At the r2SCAN level, WO3 [P6mm] shows a volume of 15.2 Å³ per atom. Experiment gives WO3 (P21/c) a volume of 13.22 Å³/atom (diffraction).
At the HSE06@PBE level, rock-salt silver(I) chloride(001) (thickness t = 11.2 Å) shows a surface ionization energy of 6.78 eV. When AgCl (Fm-3m) is measured, the surface ionisation energy is 7.55 eV (UPS).
At the PBEsol level, ScInN2 [P4/mmm] (-3% biaxial strain in the (001) plane) shows a strain normal to the (001) plane of 2.624 %.
According to SevenNet-0 (machine-learned potential), NaAg2 [Fd-3m] has a lowest optical phonon at the zone centre (negative if imaginary) of 38.33 cm⁻¹.
According to r2SCAN, BaHgZnSb<sub>2</sub> [Pnma, orthorhombic] has a volume of 29.9 Å³ per atom.
At the r2SCAN level, B2 cobalt aluminide shows a density of 6.27 g/cm³, an energy above competing phases of -99 meV/atom, a cohesive energy of 4.70 eV/atom and a states at Fermi level of 0.18 per eV per atom. When CoAl (Pm-3m) is measured, the density is 6.04 g/cm³ (given as specific gravity).
According to r2SCAN, K<sub>2</sub>Ni<sub>3</sub>Te<sub>4</sub> [R-3m, rhombohedral] has a formation energy of -0.51 eV per atom.
At the r²SCAN+rVV10 level, sodium orthoniobate [C2, monoclinic] shows a highest vibration at Γ, without the longitudinal shift of 764 cm⁻¹, a strongest Raman line between 120 and 400 cm⁻¹ of 369 cm⁻¹, a scattering efficiency of the strongest Raman line between 120 and 400 cm⁻¹ of 15.9 10⁻⁹ per cm and steradian, a scattering efficiency of all the Raman lines between 120 and 400 cm⁻¹, longitudinal ones aside of 156.0 10⁻⁹ per cm and steradian and a share of the strongest Raman line between 120 and 400 cm⁻¹ in the spectrum's area of 4 %.